Computed values

Q: What does PBEsol give for rutile vanadium dioxide [No. 136] (uniaxially strained by +2% along [110])?
A: The net magnetic moment is 0.32 μB/atom.

Q: What does r2SCAN+rVV10 give for monoclinic AgGeSiTe$_4$ [No. 14]?
A: The net magnetic moment is 0.00 μB/atom.

Q: What does rMS-RPBEl give for tetragonal Nb$_4$CrMn$_3$ [No. 123]?
A: The net magnetic moment is 0.03 μB/atom.

Task: estimate the r2SCAN+U result for CeTa3O9 [C2/m].
Answer: net magnetic moment 0.00 μB/atom

Task: estimate the r2SCAN+U result for trigonal K$_4$Pu$_2$Br$_9$ [No. 165].
Answer: net magnetic moment 0.73 μB/atom

Q: What does r2SCAN give for tetragonal Nb$_5$N$_4$ [No. 87]?
A: The net magnetic moment is 0.00 μB/atom.

Q: What does r2SCAN give for NiAs-type CoSb [P63/mmc]?
A: The net magnetic moment is 0.00 μB/atom.

Task: estimate the r2SCAN+rVV10 result for BaSr3Cu2 [C2/m].
Answer: net magnetic moment 0.05 μB/atom

Task: estimate the r2SCAN result for Y5RhIr4 [P4/mmm].
Answer: net magnetic moment 0.00 μB/atom

Q: What does r2SCAN give for tetragonal Mg$_2$Ni$_2$Al [No. 139]?
A: The net magnetic moment is 0.00 μB/atom.

Q: What does r2SCAN+rVV10+SOC give for a sheet of monoclinic CrClBr$_2$ [No. 12] (1-layer slab)?
A: The net magnetic moment is 0.75 μB/atom.

Q: What does r2SCAN+U give for monoclinic Ni$_2$Hf$_2$Ti$_3$O$_{12}$ [No. 7]?
A: The net magnetic moment is 0.11 μB/atom.

Task: estimate the r2SCAN result for orthorhombic Tb$_3$GeSe$_2$ [No. 71] (remark: 4f moments left out).
Answer: net magnetic moment 0.00 μB/atom

Q: What does r2SCAN+rVV10 give for orthorhombic Y$_3$ReC$_3$ [No. 63] (remark: the magnetic order is undecided)?
A: The net magnetic moment is 0.07 μB/atom.

Q: What does r2SCAN give for La2HfN3 [P4/nmm]?
A: The net magnetic moment is 0.00 μB/atom.

Task: estimate the r2SCAN result for Sc6Al2O [Fm-3m].
Answer: net magnetic moment 0.00 μB/atom

Q: What does r2SCAN give for tetragonal ZrCo$_2$Ni$_4$ [No. 139]?
A: The net magnetic moment is 0.67 μB/atom.

Q: What does r2SCAN+rVV10 give for Y2NiSnSe6 [P1] (remark: the magnetic order is undecided)?
A: The net magnetic moment is 0.05 μB/atom.

Task: estimate the r2SCAN result for orthorhombic Zn$_4$SeS$_3$ [No. 38].
Answer: net magnetic moment 0.00 μB/atom

Q: What does PBEsol give for tetragonal Mn$_4$HgSeTe$_4$ [No. 82] (using the Cd$_4$HgSeTe$_4$ cell parameters)?
A: The net magnetic moment is 2.00 μB/atom.

Q: What does r2SCAN give for rhombohedral Ti$_5$B$_8$C [No. 166]?
A: The net magnetic moment is 0.00 μB/atom.

Q: What does r2SCAN give for monoclinic HfTi$_6$Mn$_2$ [No. 12]?
A: The net magnetic moment is 0.00 μB/atom.

Q: What does r2SCAN+D4 give for hexagonal Au$_2$Sb$_3$ [No. 194]?
A: The net magnetic moment is 0.00 μB/atom.

Q: What does LDA give for B20 manganese monosilicide?
A: The net magnetic moment is 0.35 μB/atom.
When it is measured, the saturation moment per atom is 0.2 μB (cubic B20, single crystal, SQUID magnetometry).